Calculated properties

When fluorite TbO₂ in Fm3̄m (4f electrons treated as valence) is calculated with GGA-PBEsol, the E_f is -3.2 eV/atom. In experiments on TbO2 (Fm-3m), the formation enthalpy is -971.4 kJ/mol (powder, solution calorimetry on a series of terbium oxides). When CaAu5Ga2 in Immm is calculated with SevenNet-0 (machine-learned potential), the E_f is -0.4 eV/atom. When Cs₂KSn₂F₇ in C2/m is calculated with r²SCAN, the E_f is -2.7 eV/atom. We ran rev-vdW-DF2 on Ag₃TaS₃Te in R3m and found that its E_f is -0.4 eV/atom. We ran HSE on SrY₄Se₅ in R3̄m and found that its E_f is -2.0 eV/atom. When MgBeS₂ in Cm is calculated with r²SCAN, the E_f is -1.4 eV/atom. We ran r²SCAN on Suzuki-type Li₆MgBr₈ in Fm3̄m and found that its E_f is -1.7 eV/atom. We ran GGA-PBEsol on AgAlGaS₃Br in Pm (2:2 superlattice) and found that its E_f is -0.8 eV/atom.